Simulation summary

HSE run on antifluorite K2O finished: calculated minimum direct band gap = 3.58 eV, density = 2.39 g cm⁻³, formation energy with respect to competing phases = -151 meV atom⁻¹; vs measured: density = 2.32 g/cm³ (cubic, 298 K)
HSE run on RbKTe3 [Pmmn] finished: calculated minimum direct band gap = 1.26 eV
r2SCANh run on NiF3 [R-3] finished: calculated minimum direct band gap = 2.28 eV, density = 4.51 g cm⁻³
HSE run on cubic Sc3Cu3Sb4 [I-43d, No. 220] finished: calculated minimum direct band gap = 0.64 eV
HSE run on Rb2BeSiO4 [F-43m] finished: calculated minimum direct band gap = 6.47 eV
HSE run on tetragonal Li2Mn3O4 [P-4, No. 81] finished: calculated minimum direct band gap = 2.82 eV
HSE run on Ta2O5 [C2/m] finished: calculated minimum direct band gap = 4.63 eV; vs measured: Ta2O5 (Amm2): band gap = 4.0 eV (powder, diffuse reflectance)
HSE run on trigonal Ba3ZnNb2O9 [P-3m1, No. 164] finished: calculated minimum direct band gap = 4.57 eV
r²SCAN run on LiMnAs [F-43m] finished: calculated minimum direct band gap = 1.21 eV
HSE run on rhombohedral Ba2BiTaO6 finished: calculated minimum direct band gap = 3.64 eV, calculated band gap with SOC = 2.98 eV, density = 8.05 g cm⁻³, formation energy with respect to competing phases = 25 meV atom⁻¹; vs measured: Ba2BiTaO6 (R-3): band gap = 3.2 eV (film, 40 nm, optical absorption)
HSE run on rhombohedral Ca2PbMoO6 [R3, No. 146] finished: calculated minimum direct band gap = 3.47 eV, calculated band gap with SOC = 3.16 eV
r2SCAN+U run on orthorhombic Fe4O5 [Cmcm, No. 63] finished: calculated minimum direct band gap = 0.82 eV
HSE run on PF3 [P63mc] finished: calculated minimum direct band gap = 7.59 eV
HSE run on chalcopyrite CuInTe2 finished: calculated minimum direct band gap = 0.97 eV; vs measured: band gap = 0.98 eV (chalcopyrite)
HSE run on cubic K2Po [Fm-3m, No. 225] finished: calculated minimum direct band gap = 2.40 eV
HSE run on rhombohedral Ag3NSeO3 [R3c, No. 161] finished: calculated minimum direct band gap = 2.02 eV
HSE run on cubic Mg2OsH6 [Fm-3m, No. 225] finished: calculated minimum direct band gap = 4.66 eV
HSE06+D3 run on ZrPoTe2Cl6 [P2] finished: calculated minimum direct band gap = 2.10 eV, density = 4.36 g cm⁻³, formation energy with respect to competing phases = 45 meV atom⁻¹
HSE run on tetragonal KAg2SbS4 [I-42m, No. 121] finished: calculated minimum direct band gap = 2.08 eV
r²SCAN run on trigonal KCdAu3(CN)6 [P312, No. 149] finished: calculated minimum direct band gap = 2.39 eV
HSE run on CsBaAlF6 [F-43m] finished: calculated minimum direct band gap = 9.46 eV, density = 4.52 g cm⁻³, formation energy with respect to competing phases = 44 meV atom⁻¹
r2SCAN+U run on tetragonal Mg2CoF6 [P42/mnm, No. 136] finished: calculated minimum direct band gap = 4.11 eV
HSE run on monoclinic Lu2AgCuTe4 [Cm, No. 8] finished: calculated minimum direct band gap = 1.52 eV
HSE run on rhombohedral Pb2Bi4Sb2Te11 [R-3m, No. 166] finished: calculated minimum direct band gap = 0.74 eV